{"formula": "C₃₂H₃₀Fe₂N₄O₂", "sg": "P-1, no. 2", "xc": "r2SCAN+rVV10 shifted to the HSE06 gap", "refractive index extrapolated to infinite wavelength": 1.82, "electronic dielectric constant": 3.30, "refractive index n (λ = 589 nm)": 1.86, "birefringence in the long-wavelength limit": 0.141, "birefringence value (Δn) at λ = 589 nm": 0.169, "Abbe number": 27}
{"formula": "CdMgPbCl₆", "sg": "P-31c, no. 163", "xc": "r2SCAN shifted to the HSE06 gap+SOC", "refractive index extrapolated to infinite wavelength": 1.91, "electronic dielectric constant": 3.65, "refractive index n (λ = 589 nm)": 1.97, "birefringence in the long-wavelength limit": 0.011, "birefringence value (Δn) at λ = 589 nm": 0.010, "Abbe number": 22}
{"formula": "C₁₄H₁₁NO₃", "sg": "P2₁, no. 4", "xc": "r2SCAN+rVV10 shifted to the HSE06 gap", "refractive index extrapolated to infinite wavelength": 1.76, "electronic dielectric constant": 3.09, "refractive index n (λ = 589 nm)": 1.81, "birefringence in the long-wavelength limit": 0.116, "birefringence value (Δn) at λ = 589 nm": 0.121, "Abbe number": 20}
{"formula": "CeCmZr2O7", "sg": "Imma", "xc": "r2SCAN+U shifted to the HSE06 gap", "refractive index extrapolated to infinite wavelength": 2.04, "electronic dielectric constant": 4.18, "refractive index n (λ = 589 nm)": 2.08, "birefringence in the long-wavelength limit": 0.005, "birefringence value (Δn) at λ = 589 nm": 0.008, "Abbe number": 37}
{"formula": "GdKGe₂O₆", "sg": "C2/c, no. 15", "xc": "r2SCAN shifted to the HSE06 gap", "refractive index extrapolated to infinite wavelength": 1.74, "electronic dielectric constant": 3.02, "refractive index n (λ = 589 nm)": 1.76, "birefringence in the long-wavelength limit": 0.040, "birefringence value (Δn) at λ = 589 nm": 0.042, "Abbe number": 50}
{"formula": "ReSrO₄Cl", "sg": "C2/m, no. 12", "xc": "r2SCAN shifted to the HSE06 gap", "refractive index extrapolated to infinite wavelength": 1.80, "electronic dielectric constant": 3.22, "refractive index n (λ = 589 nm)": 1.84, "birefringence in the long-wavelength limit": 0.055, "birefringence value (Δn) at λ = 589 nm": 0.060, "Abbe number": 27}
{"formula": "ZrCe₂S₅", "sg": "Pnma, no. 62", "xc": "r2SCAN shifted to the HSE06 gap", "refractive index extrapolated to infinite wavelength": 2.72, "electronic dielectric constant": 7.38, "refractive index n (λ = 589 nm)": 2.95, "birefringence in the long-wavelength limit": 0.131, "birefringence value (Δn) at λ = 589 nm": 0.076, "photon energy at which the direct absorption coefficient reaches 1 μm⁻¹ [eV]": 1.73}
{"formula": "AgRbF₄", "sg": "I4/mcm, no. 140", "xc": "r2SCAN shifted to the HSE06 gap", "refractive index extrapolated to infinite wavelength": 1.59, "electronic dielectric constant": 2.54, "refractive index n (λ = 589 nm)": 1.63, "birefringence in the long-wavelength limit": 0.124, "birefringence value (Δn) at λ = 589 nm": 0.139, "Abbe number": 26}
{"formula": "CaCsAs", "sg": "P4/nmm, no. 129", "xc": "r2SCAN+rVV10 shifted to the HSE06 gap", "refractive index extrapolated to infinite wavelength": 2.38, "electronic dielectric constant": 5.65, "refractive index n (λ = 589 nm)": 2.66, "birefringence in the long-wavelength limit": 0.018, "birefringence value (Δn) at λ = 589 nm": 0.031, "photon energy at which the direct absorption coefficient reaches 1 μm⁻¹ [eV]": 2.55}
{"formula": "K₂IrNH₃Cl₅", "sg": "Pnma, no. 62", "xc": "r2SCAN shifted to the HSE06 gap", "refractive index extrapolated to infinite wavelength": 1.74, "electronic dielectric constant": 3.04, "refractive index n (λ = 589 nm)": 1.77, "birefringence in the long-wavelength limit": 0.033, "birefringence value (Δn) at λ = 589 nm": 0.037, "Abbe number": 36}
{"formula": "Fe₂NdBaO₅", "sg": "Pmma, no. 51", "xc": "r2SCAN+U shifted to the HSE06 gap", "refractive index extrapolated to infinite wavelength": 2.18, "electronic dielectric constant": 4.73, "refractive index n (λ = 589 nm)": 2.28, "birefringence in the long-wavelength limit": 0.030, "birefringence value (Δn) at λ = 589 nm": 0.051, "photon energy at which the direct absorption coefficient reaches 1 μm⁻¹ [eV]": 2.40}
{"formula": "Mo₄Yb₂BaO₁₆", "sg": "C2/c, no. 15", "xc": "r2SCAN shifted to the HSE06 gap", "refractive index extrapolated to infinite wavelength": 1.95, "electronic dielectric constant": 3.82, "refractive index n (λ = 589 nm)": 1.98, "birefringence in the long-wavelength limit": 0.016, "birefringence value (Δn) at λ = 589 nm": 0.016, "Abbe number": 47}
{"formula": "CuGa₂Se₄O₁₂", "sg": "P2₁/c, no. 14", "xc": "r2SCAN+rVV10 shifted to the HSE06 gap", "refractive index extrapolated to infinite wavelength": 1.82, "electronic dielectric constant": 3.32, "refractive index n (λ = 589 nm)": 1.85, "birefringence in the long-wavelength limit": 0.033, "birefringence value (Δn) at λ = 589 nm": 0.037, "Abbe number": 44}
{"formula": "Cs2LiHg3F12", "sg": "R-3", "xc": "r2SCAN shifted to the HSE06 gap", "refractive index extrapolated to infinite wavelength": 1.74, "electronic dielectric constant": 3.01, "refractive index n (λ = 589 nm)": 1.85, "birefringence in the long-wavelength limit": 0.129, "birefringence value (Δn) at λ = 589 nm": 0.239, "photon energy at which the direct absorption coefficient reaches 1 μm⁻¹ [eV]": 2.33}
{"formula": "UMg₂Na₂S₆", "sg": "C2/m, no. 12", "xc": "r2SCAN shifted to the HSE06 gap", "refractive index extrapolated to infinite wavelength": 2.31, "electronic dielectric constant": 5.35, "refractive index n (λ = 589 nm)": 2.52, "birefringence in the long-wavelength limit": 0.187, "birefringence value (Δn) at λ = 589 nm": 0.292, "photon energy at which the direct absorption coefficient reaches 1 μm⁻¹ [eV]": 2.63}
{"formula": "NiZnSi₂O₆", "sg": "C2/c, no. 15", "xc": "r2SCAN+U shifted to the HSE06 gap", "refractive index extrapolated to infinite wavelength": 1.73, "electronic dielectric constant": 2.99, "refractive index n (λ = 589 nm)": 1.75, "birefringence in the long-wavelength limit": 0.040, "birefringence value (Δn) at λ = 589 nm": 0.041, "Abbe number": 58}
{"formula": "GaMnMgO₄", "sg": "P4₁22, no. 91", "xc": "r2SCAN+U shifted to the HSE06 gap", "refractive index extrapolated to infinite wavelength": 1.94, "electronic dielectric constant": 3.75, "refractive index n (λ = 589 nm)": 1.98, "birefringence in the long-wavelength limit": 0.158, "birefringence value (Δn) at λ = 589 nm": 0.180, "Abbe number": 26}
{"formula": "Cd(NH3)2Cl2", "sg": "C2/m", "xc": "r2SCAN+rVV10 shifted to the HSE06 gap", "refractive index extrapolated to infinite wavelength": 1.69, "electronic dielectric constant": 2.87, "refractive index n (λ = 589 nm)": 1.72, "birefringence in the long-wavelength limit": 0.054, "birefringence value (Δn) at λ = 589 nm": 0.057, "Abbe number": 46, "expt.": "Cd(NH3)2Cl2 (Cmm2): refractive index 1.705 (at 589 nm, greatest principal value, grain immersion in white light)"}
{"formula": "perovskite thulium cobaltite", "xc": "r2SCAN+U shifted to the HSE06 gap", "refractive index extrapolated to infinite wavelength": 2.32, "electronic dielectric constant": 5.40, "refractive index n (λ = 589 nm)": 2.44, "birefringence in the long-wavelength limit": 0.050, "birefringence value (Δn) at λ = 589 nm": 0.062, "Abbe number": 13}
{"formula": "NiTc2O8", "sg": "P-3m1", "xc": "r2SCAN+U+rVV10 shifted to the HSE06 gap", "refractive index extrapolated to infinite wavelength": 2.14, "electronic dielectric constant": 4.58, "refractive index n (λ = 589 nm)": 2.24, "birefringence in the long-wavelength limit": 0.016, "birefringence value (Δn) at λ = 589 nm": 0.026, "Abbe number": 16}
{"formula": "TiCoKO₄", "sg": "I-4, no. 82", "xc": "r2SCAN+U shifted to the HSE06 gap", "refractive index extrapolated to infinite wavelength": 1.83, "electronic dielectric constant": 3.33, "refractive index n (λ = 589 nm)": 1.90, "birefringence in the long-wavelength limit": 0.048, "birefringence value (Δn) at λ = 589 nm": 0.051, "Abbe number": 14}
{"formula": "UBa₂Rb₂O₆", "sg": "C2/m, no. 12", "xc": "r2SCAN shifted to the HSE06 gap", "refractive index extrapolated to infinite wavelength": 1.76, "electronic dielectric constant": 3.11, "refractive index n (λ = 589 nm)": 1.80, "birefringence in the long-wavelength limit": 0.089, "birefringence value (Δn) at λ = 589 nm": 0.097, "Abbe number": 34}
{"formula": "C₁₄H₁₉BF₂O₃", "sg": "P-1, no. 2", "xc": "r2SCAN+rVV10 shifted to the HSE06 gap", "refractive index extrapolated to infinite wavelength": 1.64, "electronic dielectric constant": 2.70, "refractive index n (λ = 589 nm)": 1.67, "birefringence in the long-wavelength limit": 0.149, "birefringence value (Δn) at λ = 589 nm": 0.179, "Abbe number": 36}
{"formula": "Sc₂O₅Se", "sg": "P2₁/c, no. 14", "xc": "r2SCAN shifted to the HSE06 gap", "refractive index extrapolated to infinite wavelength": 1.90, "electronic dielectric constant": 3.63, "refractive index n (λ = 589 nm)": 1.94, "birefringence in the long-wavelength limit": 0.076, "birefringence value (Δn) at λ = 589 nm": 0.081, "Abbe number": 38}